Simulation summary

Compound, Space group, Functional, Result, experimental value
LaSc3Al8, R3m, r2SCAN, energy above hull 39 meV/atom; cohesive energy 4.22 eV/atom; states at Fermi level 0.58 per eV per atom; unenhanced Sommerfeld coefficient 16.6 mJ/(mol K²); density 3.53 g/cm³, -
CaAu2In4, Cmmm, r2SCAN, energy above hull 119 meV/atom; cohesive energy 3.03 eV/atom; states at Fermi level 0.29 per eV per atom; unenhanced Sommerfeld coefficient 4.83 mJ/(mol K²); density 8.77 g/cm³; formation energy with spin-orbit coupling -0.385 eV/atom, -
Ca3Cu4Sb4, P-3m1, r2SCAN, energy above hull 50 meV/atom; cohesive energy 3.51 eV/atom; states at Fermi level 0.30 per eV per atom; unenhanced Sommerfeld coefficient 7.8 mJ/(mol K²); density 5.59 g/cm³; formation energy with spin-orbit coupling -0.597 eV/atom, -
TiRhIrCu, Pmmm, r2SCAN, energy above hull 49 meV/atom; cohesive energy 5.86 eV/atom; states at Fermi level 0.81 per eV per atom; unenhanced Sommerfeld coefficient 7.60 mJ/(mol K²); density 12.44 g/cm³; formation energy with spin-orbit coupling -0.570 eV/atom, -
MnCu8Zn6, R-3, r2SCAN, energy above hull 80 meV/atom; cohesive energy 2.90 eV/atom; states at Fermi level 0.29 per eV per atom; unenhanced Sommerfeld coefficient 10.3 mJ/(mol K²); density 8.31 g/cm³, -
Ba5Sr2In5, R-3m, r2SCAN, energy above hull 74 meV/atom; cohesive energy 2.58 eV/atom; states at Fermi level 0.68 per eV per atom; unenhanced Sommerfeld coefficient 19.1 mJ/(mol K²); density 4.87 g/cm³, -
MoPd4Au, Pmmm, r2SCAN, energy above hull 0.0 meV/atom; cohesive energy 4.34 eV/atom; states at Fermi level 0.58 per eV per atom; unenhanced Sommerfeld coefficient 8.22 mJ/(mol K²); density 13.02 g/cm³; formation energy with spin-orbit coupling -0.097 eV/atom, -
Mg2Ag5Sn2, Amm2, r2SCAN, energy above hull 108 meV/atom; cohesive energy 2.70 eV/atom; states at Fermi level 0.32 per eV per atom; unenhanced Sommerfeld coefficient 6.75 mJ/(mol K²); density 7.61 g/cm³; formation energy with spin-orbit coupling -0.004 eV/atom, -
SrZrNi2As2, P63/mmc, r2SCAN, energy above hull 0.0 meV/atom; cohesive energy 4.70 eV/atom; states at Fermi level 0.34 per eV per atom; unenhanced Sommerfeld coefficient 4.86 mJ/(mol K²); density 6.66 g/cm³, -
Ni2RhCu6, P-6m2, r2SCAN, energy above hull 95 meV/atom; cohesive energy 4.14 eV/atom; states at Fermi level 0.54 per eV per atom; unenhanced Sommerfeld coefficient 11.34 mJ/(mol K²); density 9.46 g/cm³, -
Cs2In7Bi, P-4m2, r2SCAN, energy above hull 22 meV/atom; cohesive energy 2.29 eV/atom; states at Fermi level 0.40 per eV per atom; unenhanced Sommerfeld coefficient 9.4 mJ/(mol K²); density 6.28 g/cm³; formation energy with spin-orbit coupling -0.251 eV/atom, -
Cu3Pt3Se8, R-3m, r2SCAN, energy above hull 29 meV/atom; cohesive energy 3.83 eV/atom; states at Fermi level 0.28 per eV per atom; unenhanced Sommerfeld coefficient 9.2 mJ/(mol K²); density 7.92 g/cm³; formation energy with spin-orbit coupling -0.329 eV/atom, -
Pd12GaSb3, P4/mmm, r2SCAN, energy above hull 48 meV/atom; cohesive energy 4.13 eV/atom; states at Fermi level 0.46 per eV per atom; unenhanced Sommerfeld coefficient 17.4 mJ/(mol K²); density 11.21 g/cm³; formation energy with spin-orbit coupling -0.394 eV/atom, -
Sr2PdAu3Ga4, P-4m2, r2SCAN, energy above hull 2 meV/atom; cohesive energy 3.61 eV/atom; states at Fermi level 0.46 per eV per atom; unenhanced Sommerfeld coefficient 10.7 mJ/(mol K²); density 9.09 g/cm³; formation energy with spin-orbit coupling -0.690 eV/atom, -
NaPu2Cl8, C2/m, r2SCAN+rVV10, energy above hull 31 meV/atom; cohesive energy 3.98 eV/atom; states at Fermi level 0.95 per eV per atom; unenhanced Sommerfeld coefficient 24.8 mJ/(mol K²); density 4.25 g/cm³; formation energy with spin-orbit coupling -2.247 eV/atom, -
Sr2Ge2Bi, Cmmm, r2SCAN+rVV10, energy above hull 43 meV/atom; cohesive energy 3.63 eV/atom; states at Fermi level 0.39 per eV per atom; unenhanced Sommerfeld coefficient 4.55 mJ/(mol K²); density 6.17 g/cm³; formation energy with spin-orbit coupling -0.721 eV/atom, -
NbMnRuGe, F-43m, r2SCAN, energy above hull 156 meV/atom; cohesive energy 5.20 eV/atom; states at Fermi level 0.05 per eV per atom; unenhanced Sommerfeld coefficient 0.48 mJ/(mol K²); density 9.68 g/cm³, -
Fe2CoSi, Immm, r2SCAN, energy above hull 78 meV/atom; cohesive energy 4.93 eV/atom; states at Fermi level 0.42 per eV per atom; unenhanced Sommerfeld coefficient 3.96 mJ/(mol K²); density 7.42 g/cm³, -
RhIr, P4/mmm, r2SCAN, energy above hull 14 meV/atom; cohesive energy 6.30 eV/atom; states at Fermi level 1.06 per eV per atom; unenhanced Sommerfeld coefficient 5.00 mJ/(mol K²); density 17.57 g/cm³; formation energy with spin-orbit coupling -0.026 eV/atom, -
La2Ni3GaSn4, P-4m2, r2SCAN, energy above hull 73 meV/atom; cohesive energy 4.34 eV/atom; states at Fermi level 0.42 per eV per atom; unenhanced Sommerfeld coefficient 9.9 mJ/(mol K²); density 7.89 g/cm³; formation energy with spin-orbit coupling -0.565 eV/atom, -
Sr2Pd4Ga3Sn, P-4m2, r2SCAN, energy above hull 34 meV/atom; cohesive energy 3.92 eV/atom; states at Fermi level 0.44 per eV per atom; unenhanced Sommerfeld coefficient 10.3 mJ/(mol K²); density 7.44 g/cm³; formation energy with spin-orbit coupling -0.741 eV/atom, -
Zr2Ta3Fe, R-3m, r2SCAN, energy above hull 18 meV/atom; cohesive energy 6.69 eV/atom; states at Fermi level 0.74 per eV per atom; unenhanced Sommerfeld coefficient 10.44 mJ/(mol K²); density 11.54 g/cm³; formation energy with spin-orbit coupling -0.041 eV/atom, -
rock-salt ScS, Fm-3m, r2SCAN, energy above hull 16 meV/atom; cohesive energy 5.60 eV/atom; states at Fermi level 0.51 per eV per atom; unenhanced Sommerfeld coefficient 2.42 mJ/(mol K²); density 3.62 g/cm³, "Sommerfeld coefficient = 5.16 mJ/(mol K²) (below 9 K, from the specific heat, on a polycrystal), density = 3.66 g/cm³ (x-ray)"
Mg2RuIrSn4, Amm2, r2SCAN, energy above hull 31 meV/atom; cohesive energy 4.00 eV/atom; states at Fermi level 0.33 per eV per atom; unenhanced Sommerfeld coefficient 6.24 mJ/(mol K²); density 8.32 g/cm³; formation energy with spin-orbit coupling -0.262 eV/atom, -
Ti2Ni2Ga, Immm, r2SCAN, energy above hull 75 meV/atom; cohesive energy 4.74 eV/atom; states at Fermi level 0.83 per eV per atom; unenhanced Sommerfeld coefficient 9.80 mJ/(mol K²); density 6.80 g/cm³, -
CaLaSn6, P4/mmm, r2SCAN, energy above hull 28 meV/atom; cohesive energy 3.66 eV/atom; states at Fermi level 0.44 per eV per atom; unenhanced Sommerfeld coefficient 8.32 mJ/(mol K²); density 6.82 g/cm³; formation energy with spin-orbit coupling -0.458 eV/atom, -
CaPd5Au2, I4/mmm, r2SCAN, energy above hull 0.0 meV/atom; cohesive energy 4.04 eV/atom; states at Fermi level 0.53 per eV per atom; unenhanced Sommerfeld coefficient 10.00 mJ/(mol K²); density 12.19 g/cm³; formation energy with spin-orbit coupling -0.367 eV/atom, -
Sr3Pd6Sn2, Im-3m, r2SCAN, energy above hull 49 meV/atom; cohesive energy 3.99 eV/atom; states at Fermi level 0.59 per eV per atom; unenhanced Sommerfeld coefficient 15.4 mJ/(mol K²); density 7.61 g/cm³; formation energy with spin-orbit coupling -0.668 eV/atom, -
ScZrZn4, Immm, r2SCAN, energy above hull 17 meV/atom; cohesive energy 2.97 eV/atom; states at Fermi level 0.65 per eV per atom; unenhanced Sommerfeld coefficient 9.18 mJ/(mol K²); density 6.46 g/cm³, -
K2Tl3OsO6, C2/m, r2SCAN, energy above hull 19 meV/atom; cohesive energy 3.95 eV/atom; states at Fermi level 0.21 per eV per atom; unenhanced Sommerfeld coefficient 6.0 mJ/(mol K²); density 7.79 g/cm³; formation energy with spin-orbit coupling -1.163 eV/atom, -
Ta3Mo2Pd, P4/mmm, r2SCAN, energy above hull 57 meV/atom; cohesive energy 6.74 eV/atom; states at Fermi level 0.71 per eV per atom; unenhanced Sommerfeld coefficient 10.08 mJ/(mol K²); density 13.97 g/cm³; formation energy with spin-orbit coupling -0.205 eV/atom, -
BaPb2As2, R-3m, r2SCAN+rVV10, energy above hull 0.0 meV/atom; cohesive energy 3.61 eV/atom; states at Fermi level 0.004 per eV per atom; unenhanced Sommerfeld coefficient 0.040 mJ/(mol K²); density 7.36 g/cm³; formation energy with spin-orbit coupling -0.662 eV/atom, -